Crystal  Symmetry  System  Theory  Result  experiment
Y$_6$CP$_2$  P2$_1$/c  -  r²SCAN  energy above the hull (EAH) 38 meV atom⁻¹; cohesion energy 5.28 eV/atom; Fermi-level density of states 0.42 per eV per atom; band-structure Sommerfeld coefficient γ$_{band}$ 8.91 mJ/(mol K²); crystallographic density D$_x$ 4.66 g cm⁻³  -
iron disilicide (FeSi2)  P4/mmm  (0 0 1) surface, d$_{slab}$ = 5.1 Å  PBEsol+DMFT  electronic specific-heat coefficient γ 3.705 mJ/(mol K²)  -
niobium diarsenide (NbAs2)  C2/m  +0.5% (001) biaxial strain  PBEsol+DMFT  electronic specific-heat coefficient γ 0.531 mJ/(mol K²)  NbAs2 (C2/m): Sommerfeld coefficient 0.45 mJ/(mol K²) (from the specific heat, on a single crystal)
Ag14AuIn  Amm2  -  r²SCAN  energy above the hull (EAH) 7 meV atom⁻¹; cohesion energy 2.90 eV/atom; Fermi-level density of states 0.25 per eV per atom; band-structure Sommerfeld coefficient γ$_{band}$ 9.6 mJ/(mol K²); crystallographic density D$_x$ 10.77 g cm⁻³; formation energy with SOC -0.030 eV/atom  -